At the PBEsol + SOC level, trigonal NiCuSb<sub>2</sub> (P-3m1) shows an electron phonon coupling lambda of 0.29, a three lowest branches share of lambda of 41 %, a superconducting temperature of 0.00 K, a superconducting temperature anisotropic of 0.00 K, a Sommerfeld coefficient with phonon enhancement of 4.5 mJ/(K² mol of formula units) and a states of both spins at Fermi level of 0.37 per eV per atom.

According to DFT-r2SCAN, hexagonal Zr<sub>4</sub>AlC<sub>2</sub>S (P-6m2) has an electron phonon coupling lambda of 0.21, a three lowest branches share of lambda of 34 %, a superconducting temperature of 0.00 K, a superconducting temperature anisotropic of 0.00 K, a Sommerfeld coefficient with phonon enhancement of 5.0 mJ/(K² mol of formula units) and a states of both spins at Fermi level of 0.22 per eV per atom.

According to DFT-r2SCAN, tetragonal BaMg<sub>2</sub>Si<sub>2</sub> (I4/mmm) has an electron phonon coupling lambda of 0.21, a three lowest branches share of lambda of 16 %, a superconducting temperature of 0.00 K, a superconducting temperature anisotropic of 0.00 K, a Sommerfeld coefficient with phonon enhancement of 2.1 mJ/(K² mol of formula units) and a states of both spins at Fermi level of 0.15 per eV per atom.

At the DFT-r2SCAN level, tetragonal Zr<sub>2</sub>IrSi<sub>2</sub> (P4/mbm) shows an electron phonon coupling lambda of 0.35, a three lowest branches share of lambda of 23 %, a superconducting temperature of 0.12 K, a superconducting temperature anisotropic of 0.17 K, a superconducting temperature by McMillan's formula of 0.14 K and a superconducting temperature by Allen and Dynes formula of 0.14 K.

At the DFT-r2SCAN level, tetragonal YTiPt<sub>6</sub> (P4/mmm) shows an electron phonon coupling lambda of 0.20, a three lowest branches share of lambda of 27 %, a superconducting temperature of 0.00 K, a superconducting temperature anisotropic of 0.00 K, a Sommerfeld coefficient with phonon enhancement of 9.7 mJ/(K² mol of formula units) and a states of both spins at Fermi level of 0.43 per eV per atom.

According to PBEsol + SOC, tetragonal NaBi (P4/mmm) has an electron phonon coupling lambda of 0.47, a three lowest branches share of lambda of 93 %, a superconducting temperature of 0.37 K, a superconducting temperature anisotropic of 0.78 K, a superconducting temperature by McMillan's formula of 0.41 K and a superconducting temperature by Allen and Dynes formula of 0.42 K. Measurements on it find an electron–phonon coupling constant of 0.62 (tetragonal, by McMillan's formula, heat capacity with McMillan formula) and a superconducting temperature of 2.25 K (L1_0).

At the DFT-r2SCAN level, rhombohedral Pd<sub>3</sub>Te<sub>2</sub> (R32) shows an electron phonon coupling lambda of 0.20, a three lowest branches share of lambda of 31 %, a superconducting temperature of 0.00 K, a superconducting temperature anisotropic of 0.00 K, a Sommerfeld coefficient with phonon enhancement of 4.7 mJ/(K² mol of formula units) and a states of both spins at Fermi level of 0.33 per eV per atom.

At the DFT-r2SCAN level, monoclinic Sm<sub>3</sub>Ru<sub>2</sub>Ge<sub>4</sub> (C2/m) shows an electron phonon coupling lambda of 0.42, a three lowest branches share of lambda of 19 %, a superconducting temperature without 4f moments of 0.36 K, a superconducting temperature anisotropic without 4f moments of 0.40 K, a superconducting temperature by McMillan's formula without 4f moments of 0.42 K and a superconducting temperature by Allen and Dynes formula without 4f moments of 0.42 K.

According to PBEsol + SOC, breithauptite (NiSb) (P6<sub>3</sub>/mmc) has an electron phonon coupling lambda of 0.28, a three lowest branches share of lambda of 41 %, a superconducting temperature of 0.00 K, a superconducting temperature anisotropic of 0.00 K, a Sommerfeld coefficient with phonon enhancement of 2.9 mJ/(K² mol of formula units) and a states of both spins at Fermi level of 0.48 per eV per atom.